DFT results

Nb2V3Rh intermetallic [P63/mmc] by r2SCAN => interband ε2 (0.5 eV) 99, interband ε2 (0.75 eV) 60, interband ε2 (1 eV) 47, interband ε2 (1.25 eV) 45, interband ε2 (1.5 eV) 38, interband ε2 (2 eV) 33
Y6C2NS3 [C2/m] by r2SCAN => volume 18.6 Å³/atom
In8Al [I4/mmm], (100) surface, 20.3 Å film by r2SCAN+D4+SOC => work function 4.01 eV
Ni4GeSi3 [Pm] by PBEsol => phonon-limited resistivity at 300 K along the best direction 9.05 μΩ cm, ratio of the highest to the lowest resistivity by direction 1.09, phonon-limited resistivity at 77 K by Ziman's formula 1.15 μΩ cm, rise of the phonon-limited resistivity with temperature at 300 K 0.383 % per K, Drude lifetime of the electrons at 300 K 18.9 fs, plasma energy in PBEsol 5.26 eV
Na2Cu2SeS [Pmmn] by r2SCAN+rVV10 => volume 18.4 Å³/atom
NiRhCu2 intermetallic [C2/m] by r2SCAN => Curie Weiss temperature 176 K
Ca2ZrTiSi2O10 [P-1], substitutional P impurity at the Si site by r2SCAN with HSE06 band edges (remark: further charges may be stable) => emission width at 300 K (hole capture at charge 0) 0.71 eV
CaNi3CoO8 [R-3m] by r2SCAN+U => formation energy -1.30 eV/atom
NiAs-type titanium monoselenide by r2SCAN => states at the Fermi level per eV per atom of its element (Ti 3d) 1.03, states at the Fermi level per eV per atom of its element (Se 4p) 0.066
FrAs4O6At [P6/mmm] by r2SCAN shifted to the HSE06 gap + spin-orbit coupling => refractive index at long wavelengths 2.13, electronic permittivity 4.55, refractive index at 589 nm 2.25, birefringence at long wavelengths 0.164, birefringence at 589 nm 0.210, Abbe number 12
CaSnTeO6 [P-31c] by r2SCAN => volume 13.4 Å³/atom
iron aluminum gallium silicide Fe6AlGaSi4 [I4/mmm] by r2SCAN => lowest optical phonon at the zone centre (negative if imaginary) 146.9 cm⁻¹
Nb3Be2Ge2 [Immm] by PBEsol => formation energy -0.44 eV/atom
RbAuH4 [C2/c] by HSE06 => calculated band gap 4.56 eV
barium titanium oxide Ba4Ti3O10 [Fmm2], hole carriers by HSE06 + spin-orbit coupling => Seebeck coefficient at 900 K (doping 1e+18 per cm³) 839 μV/K, Seebeck coefficient at 900 K (doping 1e+19 per cm³) 641 μV/K, Seebeck coefficient at 900 K (doping 1e+20 per cm³) 442 μV/K, Seebeck coefficient at 900 K (doping 1e+21 per cm³) 242 μV/K
Sn2PbGeSeTe3 [Pm] by PBEsol => formation energy -0.27 eV/atom
Mo3NiB3 [Cmcm] by r2SCAN => density 8.77 g/cm³, energy above competing phases -3 meV/atom, cohesive energy 6.23 eV/atom, states at Fermi level 0.35 per eV per atom
Hf2I3Br3 [P-62m] by r2SCAN => bulk modulus 7 GPa
δ′-dititanium nitride [I41/amd] by r2SCAN => ratio of the second-greatest to the greatest of the three principal plasma energies 1, share of sunlight that a flat surface absorbs 43 %, transmittance of daylight through a film 200 nm thick 0.00 %, plasmonic quality −ε1/ε2 at 555 nm 0.06, reflectance at 555 nm 54 %, contrast of the reflectance between polarisations at 555 nm 8 points
Ba5Re3O15Cl [P63cm] by r2SCAN => largest shear thickness coupling k2 2.1 %, largest clamped film e31f 0.31 C/m², largest harvesting figure 0.98 GPa
BaSi6ON8 [Imm2], substitutional S impurity at the N site, Wyckoff position 4c at (0.23, 0, 0.44), growth conditions giving the defect its lowest formation energy by r2SCAN with HSE06 band edges => formation energy with Fermi level in mid gap 2.17 eV
barium platinum ruthenium oxide BaPtRuO6 [P312], at 300 kelvin by r2SCAN => frequency below which heat is carried (50%) 61 cm-1, frequency below which heat is carried (90%) 161 cm-1
Ca3ZnAl intermetallic [Cmcm] by r2SCAN => interband ε2 (0.5 eV) 53, interband ε2 (0.75 eV) 37, interband ε2 (1 eV) 25, interband ε2 (1.25 eV) 20, interband ε2 (1.5 eV) 14, interband ε2 (2 eV) 7.5
TaCl3 (tantalum trichloride) [P-62m] by r2SCAN+rVV10 => volume 24.4 Å³/atom; vs expt.: TaCl3 (Fd-3m): volume 41.17 Å³/atom (diffraction)